[HSE06 + spin-orbit coupling] LiCaGaN2 (P21/c), electrons: highest power factor over relaxation time (300 K) = 10 ×10¹⁰ W/(m K² s), highest power factor over relaxation time (600 K) = 32 ×10¹⁰ W/(m K² s), highest power factor over relaxation time (900 K) = 54 ×10¹⁰ W/(m K² s)
[r²SCAN + spin-orbit coupling] FeRhI6 (P-31m): magnetic anisotropy constant = -2.92 MJ/m³, magnetic anisotropy energy = -5.1 meV per magnetic atom
[non-SCC DFTB (tight binding)] SiO₂ (No. 14), -2.25% equibiaxial strain in (100), other strain components zero: energy relative to the unstrained cell = 2.088 meV/atom, mean in-plane stress, positive in tension = -0.991 GPa
[GGA-PBEsol] cuprite (Cu₂O): energy of formation = -0.38 eV per atom [experimental value: formation enthalpy = -168.6 kJ/mol (cubic)]
[r²SCAN] IrZnCa₂O₆ (No. 12): energy of formation = -1.99 eV per atom
[HSE03] Cu₂SrO₂ (No. 141), uniaxially strained by -2% along [001]: calculated band gap = 2.99 eV [experimental value: Cu2SrO2 (I41/amd): optical gap = 3.34 eV (at an unstated temperature, by spectroscopic ellipsometry, on a polycrystal)]
[r²SCAN] CrMo3Ru2 (R-3m), +1.2% biaxial strain in the (11-20) plane: lowest optical phonon at the zone centre (negative if imaginary) = 78.75 cm⁻¹
[r²SCAN] Ru5ZnSi4 (P4/mmm): unscreened plasma energy of free electrons = 5.33 eV, least unscreened plasma energy over polarisations = 3.34 eV, sunlight absorbed by an opaque piece = 45 %, daylight through a 10 nm film = 40 %, mean interband ε2 from 800 to 2500 nm = 19
[PET-OMATPES (a learned potential that was trained on r²SCAN), at its own relaxed structure and not DFT's] Pb₃Y₅ (No. 193): energy of formation = -0.76 eV per atom [experimental value: formation enthalpy = -518.4 kJ/mol (high-temperature direct synthesis calorimetry)]
[MEAM (force field)] Cu₂Pd (No. 12), uniaxially strained by -1.2% along [100]: energy relative to the unstrained cell = 0.650 meV/atom, uniaxial stress, positive in tension = -1.396 GPa
[r²SCAN] MnCa₅P₄ (No. 8), for T = 300 K: lattice thermal conductivity = 1.4 W/(m K), isotopically pure lattice thermal conductivity = 1.4 W/(m K), lattice thermal conductivity in 100 nm grains = 1.1 W/(m K), lattice thermal diffusivity = 0.92 mm²/s, isochoric heat capacity = 1.55 MJ/(m³ K), heat capacity weighted anharmonic linewidth percent of frequency = 4.5
[r²SCAN+rVV10] DyCsS₂ (No. 166), for T = 600 K: lattice thermal conductivity within one 100 nm grain (a) = 1.7 W/(m K), lattice thermal conductivity within one 100 nm grain (b) = 1.7 W/(m K), lattice thermal conductivity within one 100 nm grain (c) = 0.99 W/(m K)